RbLuF4 (Pnma) was studied in DFT-r2SCAN, where its atomic volume equals 19 Å³/atom. Within r2SCAN+rVV10, As2 Au1 Li1 Te4 (C2/m, No. 12) is found to have an atomic volume of 26 Å³/atom. Li1 N2 Nb1 (Fdd2, No. 43) was studied in r2SCANh, where its atomic volume equals 10 Å³/atom. Within DFT-PBEsol, B3 N2 Sb1 (I-4m2, No. 119) is found to have an atomic volume of 10 Å³/atom. Y3Sb5O12 (I-43m) was studied in r2SCAN+rVV10, where its atomic volume equals 15 Å³/atom. Within PET-OMAD-S (machine-learned potential), FeSi-type RuSi (P213) is found to have an atomic volume of 13 Å³/atom. Within r2SCAN+U, Cl4 Cr1 Cu1 F1 (C2/c, No. 15) is found to have an atomic volume of 23 Å³/atom. Within DFT-r2SCAN, BaZn2P2 (I4/mmm) is found to have an atomic volume of 21 Å³/atom. In experiments on it, the volume is 21.37 Å³/atom (diffraction). Within EAM (force field), fcc Ta is found to have an atomic volume of 19 Å³/atom. As measured, Ta (P-421m) has a volume of 18.44 Å³/atom (295 K, diffraction). β-cristobalite SiO₂ (I-42d, No. 122) (biaxial ε_∥ = +1%, (001) plane) was studied in DFT-PBEsol, where its atomic volume equals 16 Å³/atom. Measurements on unstrained SiO2 (P3221) find a volume of 12.54 Å³/atom (diffraction). Ni1 P4 Si3 (I-42m, No. 121) was studied in PET-MAD-S 1.6+D3(BJ) (machine-learned potential), where its atomic volume equals 17 Å³/atom. Measurements on it find a volume of 17.22 Å³/atom (diffraction). Au1 K3 N6 (P-3m1, No. 164) was studied in r2SCAN+rVV10, where its atomic volume equals 23 Å³/atom. Br2 Pb1 (P-3m1, No. 164) was studied in rev-vdW-DF2, where its atomic volume equals 35 Å³/atom. Measurements on Br2 Pb1 (Pnma) find a volume of 30.34 Å³/atom (diffraction). In2 Se4 Zn1 (Fmm2, No. 42) was studied in DFT-PBEsol, where its atomic volume equals 27 Å³/atom. In the lab, In2 Se4 Zn1 (I-4) shows a volume of 26.60 Å³/atom (diffraction). Within DFT-PBEsol, rhombohedral LaAlO3 (R-3c) is found to have an atomic volume of 11 Å³/atom. Experiment gives LaAlO3 (R-3c) a volume of 10.85 Å³/atom (diffraction). Within DFT-r2SCAN, K1 O3 Se1 (P2₁/m, No. 11) is found to have an atomic volume of 20 Å³/atom.